Calculated properties

B3LYP predicts that AuCuIn2Te4 (space group I-42m, tetragonal) has a computed energy band gap of 0.49 eV.

r2SCAN gives Ti3Co2Pt (space group P4/mmm, tetragonal) a titanium 3d density of states at the Fermi energy per eV per titanium atom of 1.26, a cobalt 3d density of states at the Fermi energy per eV per cobalt atom of 0.27 and a platinum 5d density of states at the Fermi energy per eV per platinum atom of 0.33.

LDA predicts that Pb7SnTe8 (space group Fm-3m) has a computed minimum direct energy gap of 0.384 eV.

r2SCAN gives Rh4B3 (space group R-3m, rhombohedral) a Rh–B nearest-neighbor distance of 2.08 Å.

r2SCAN+rVV10 predicts that BaIn2P2 (space group P63/mmc) has a computed energy band gap of 0.56 eV.

r2SCAN gives LiCaMoO4Cl (space group P21/m, monoclinic) an electron band mass of 4.00 m_0.

r2SCAN predicts that KLi3B4O8 (space group R-3, rhombohedral) has a mean atomic volume of 10.0 Å³ per atom. In the lab, it shows a volume of 10.05 Å³/atom (296 K, diffraction).

r2SCAN with HSE06 band edges gives interstitial H in Ca3Ga2P4 (space group C2/c) (in the growth that favours it most) a formation energy ΔEf with the Fermi level at the center of the bandgap of 0.93 eV.

r2SCAN with HSE06 band edges gives Ga on Mg's site in MgGa4O7 (space group C2/c) (in the growth that favours it most) (remark: further charges may be stable) a formation energy ΔEf with the Fermi level at the center of the bandgap of -1.18 eV.

r2SCAN predicts that SrMnAl11 (space group C2/m, monoclinic) has a formation energy of -0.13 eV per atom.

r2SCAN with HSE06 band edges predicts that antisite strontium on the calcium sublattice (Sr_Ca) in Sr2CaWO6 (space group I4/m, tetragonal) (remark: The perfect crystal gains by a distortion that a defect or a carrier set off in another calculation, so it is probably unstable at 0 K, and these numbers are for the undistorted form) has a trap level Et − Ev (+1/0) of 1.25 eV and a trap depth Ec − Et (+1/0) of 3.28 eV.

r2SCAN predicts that Hf2ZrMn9 (space group R-3m, rhombohedral) has a mean atomic volume of 15.6 Å³ per atom.

r2SCAN predicts that Hf2Pd3Au4 (space group C2/m, monoclinic) has an imaginary part of the interband dielectric function at 3 eV of 18 and an imaginary part of the interband dielectric function at 5 eV of 9.6.

rVV10 predicts that InSbS3 (space group Cmc21, orthorhombic) ([010] axis strained uniaxially by -1.2%) has a lowest optical-branch frequency at the BZ center (negative for an imaginary mode) of 21.02 cm-1.

r2SCAN+rVV10 gives WMo2Se2Te4 (space group P3m1, trigonal) (-2% biaxial strain parallel to (0001)) a computed minimum direct energy gap of 0.846 eV.

rev-vdW-DF2 predicts that PtTeClF (space group P-1) (remark: doubtful) has a hole effective mass mh* harmonically averaged over directions of 1.387 m_0.

r2SCAN predicts that Na2CuAlP2 (space group Ibam) has an electric field gradient (EFG) Vzz at sodium nuclei of 0.44 ×10²¹ V/m², an EFG asymmetry parameter η at the Na site of 0.61, an absolute value of the nuclear quadrupole coupling constant of sodium of 1.10 MHz, a position of the highest-frequency peak in the sodium NQR spectrum of 0.582 MHz, an electric field gradient (EFG) Vzz at copper nuclei of -0.53 ×10²¹ V/m² and an EFG asymmetry parameter η at the Cu site of 0.72.

r2SCAN predicts that Sr2MgRh3As4 (space group P-4m2, tetragonal) has an absolute value of the nuclear quadrupole coupling constant of magnesium of 1.23 MHz and a position of the highest-frequency peak in the magnesium NQR spectrum of 0.370 MHz.

r2SCAN gives antiperovskite Y3TlC (space group Pm-3m, cubic) a wavelength of the dip in R(λ) of 520 nm and a reflectivity at the bottom of the spectral dip of 41 %.

r2SCAN gives Zn2Ga5 (space group R-3m) a zinc 3d density of states at the Fermi energy per eV per zinc atom of 0.010, a gallium 4s density of states at the Fermi energy per eV per gallium atom of 0.080 and a gallium 4p density of states at the Fermi energy per eV per gallium atom of 0.33.

r2SCAN gives ZnAl2SeS3 (space group P1, triclinic) (remark: signs depend on the cell's orientation) a d31 coefficient of 0.2 pC/N, a d32 coefficient of -0.4 pC/N, a d33 coefficient of 0.2 pC/N, a d34 coefficient of 0.2 pC/N, a d35 coefficient of 0.4 pC/N and a d36 coefficient of -3.4 pC/N.

r2SCAN+rVV10 gives In2TeSe5 (space group R3m, rhombohedral) a formation energy of -0.42 eV per atom.

r2SCAN with HSE06 band edges gives fluorine at the oxygen position (F_O) in LaBiO4 (space group C2/c, monoclinic) (Wyckoff site 8f, x = 0.16, y = 0.29, z = 0.66) (remark: further charges may be stable) a trap level Et − Ev (+1/-1) of 1.98 eV and a trap depth Ec − Et (+1/-1) of 0.48 eV.

r2SCAN gives Ba2Pt4GaSb3 (space group P-4m2, tetragonal) an electric field gradient (EFG) Vzz at barium nuclei of -0.85 ×10²¹ V/m², an absolute value of the nuclear quadrupole coupling constant of barium of 4.83 MHz, a position of the highest-frequency peak in the barium NQR spectrum of 2.44 MHz, an electric field gradient (EFG) Vzz at gallium nuclei of -2.13 ×10²¹ V/m² and an EFG asymmetry parameter η at the Ga site of 0.00.

HSE06 gives Sr3Mn2O6 (space group R-3c, rhombohedral) a high-frequency dielectric constant ε∞ of 4.20, a n of 2.05, a birefringence of 0.152, a sub-bandgap reflectance of 0.118 and an electronic polarizability volume of 18.0 Å³ per formula unit.

r2SCAN predicts that rock-salt SrO (space group Fm-3m, cubic) has a formation energy of -2.98 eV per atom. Experimentally, SrO (Fm-3m) has a formation enthalpy of -141 kcal/mol, or -3.06 eV/atom (rock salt).

r2SCAN gives CsSc5S8 (space group C2/m) (at 300 K) a median velocity of phonons carrying heat along the best-conducting direction of 1.8 km s⁻¹ and a τ_median of heat carriers along the axis of largest κ of 3.4 ps.

r2SCAN gives YRuGa4 (space group P21/m) a bandwidth of hyperbolic dispersion of 0.00 eV and an average imaginary part of the interband relative permittivity (800–2500 nm) of 47.

r2SCAN gives Ti4Pt2Zn5 (space group P2/m, monoclinic) a computed energy band gap of 0.00 eV.

HSE06 gives KSrNb2O6F (space group Immm) a computed smallest direct gap of 4.21 eV and a computed Eg (with SOC) of 3.40 eV.

r2SCAN predicts that CaRh3Si7 (space group R-3c, rhombohedral) has a wavelength of the dip in R(λ) of 570 nm and a reflectivity at the bottom of the spectral dip of 43 %.

r2SCAN predicts that Y3AgN (space group Imma, orthorhombic) has a real dielectric function ε1(633 nm) of 2.5 and an imaginary part of the relative permittivity at 633 nm of 10.